Measurements on unstrained Pt3Sn (Pm-3m) find a volume of 16.00 Å³/atom (diffraction). Calculations on Cu3Au-type Pt3Sn (under biaxial strain of +1% in the (111) plane) with PBEsol yield a volume of 16 Å³ per atom.

With r²SCAN+rVV10, we obtain for trigonal Tm4Y3P3S6 in P31m a volume of 24 Å³ per atom.

Calculations on hexagonal platinum germanide (Pt2Ge3) in P63/mmc (ISPIN = 1) with r²SCAN yield a volume of 18 Å³ per atom.

With r²SCAN, we obtain for rhombohedral protactinium plutonium phosphide (PaPuP2) in R-3m a volume of 23 Å³ per atom.

Calculations on triclinic C18H10Cl2O2Se2 in P-1 (under an applied pressure of 1 GPa) with HSE06+D3 yield a volume of 11 Å³ per atom.

With HSE06, we obtain for cubic Ca-Hf-Ir-Al compound CaHfIrAl in F-43m a volume of 18 Å³ per atom.

With r²SCAN+SOC, we obtain for tetragonal Mg2PbSiBi4 in I-4 a volume of 36 Å³ per atom.

With LDA, we obtain for NaLaSe2 in R-3m a volume of 27 Å³ per atom.

Calculations on tetragonal lanthanum copper rhodium germanide (LaCuRhGe2) in I-4m2 with r²SCAN+rVV10 yield a volume of 18 Å³ per atom.

With r²SCAN, we obtain for orthorhombic radium scandium oxide (RaSc2O4) in Pnma a volume of 14 Å³ per atom.

With r²SCAN+rVV10, we obtain for orthorhombic Ca3GeTe4 in Pmn21 a volume of 31 Å³ per atom.

Calculations on KZn2BSe3Cl2 in R32 with PBEsol yield a volume of 26 Å³ per atom.

In experiments on ScAl3C3 (P63/mmc), the volume is 11.68 Å³/atom (diffraction). Calculations on ScAl3C3 in P63/mmc with r²SCAN yield a volume of 12 Å³ per atom.

Calculations on GdIBr in Pm with r²SCAN+rVV10 yield a volume of 34 Å³ per atom.

Calculations on tetragonal Ta-Mo compound TaMo8 in I4/mmm (under an applied pressure of 4.5 GPa) with optB88-vdW yield a volume of 16 Å³ per atom.

Calculations on rhombohedral rubidium indium oxide (RbInO2) in R3m with MACE-MPA-0 (machine-learned potential) yield a volume of 16 Å³ per atom.

With r²SCAN, we obtain for rhombohedral Mn4Fe8GeSi3 in R-3m a volume of 11 Å³ per atom.

Calculations on orthorhombic La-Ag-Al compound La2AgAl3 in Fmmm with r²SCAN yield a volume of 25 Å³ per atom.

Calculations on tetragonal Co-Pt-In compound CoPt6In in P4/mmm with r²SCAN yield a volume of 15 Å³ per atom.

Calculations on Zn2FeCr3O8 in R-3m with r²SCAN+U yield a volume of 10 Å³ per atom.

With r²SCAN+rVV10, we obtain for monoclinic C15H12N2O2 in P21 a volume of 9 Å³ per atom.

With PBEsol, we obtain for orthorhombic Cr-Pb compound Cr5Pb in Cmmm a volume of 13 Å³ per atom.

When Sr3ZnCoO6 (R-3c) is measured, the volume is 13.04 Å³/atom (295 K, diffraction). With r²SCAN+U, we obtain for monoclinic strontium zinc cobalt oxide (Sr3ZnCoO6) in C2/c a volume of 13 Å³ per atom.

With HSE06, we obtain for tetragonal Ba-In-Ga compound BaInGa3 in I-4m2 a volume of 24 Å³ per atom.